DFT results

| crystal | symmetry | system | method | calculated lowest direct bandgap [eV] | lab value |
|---|---|---|---|---|---|
| PbCl2-type tin dichloride | - | - | LDA (VWN) | 3.191 | band gap = 3.9 eV |
| InSbSe3 | Cmc21 | - | GW (G0W0 from PBEsol) | 1.389 | InSbSe3 (Pnma): band gap = 0.92 eV (optical measurement) |
| RbKMgH4 | I4mm | (100) surface, 8.1 Å film | HSE06 | 3.317 | - |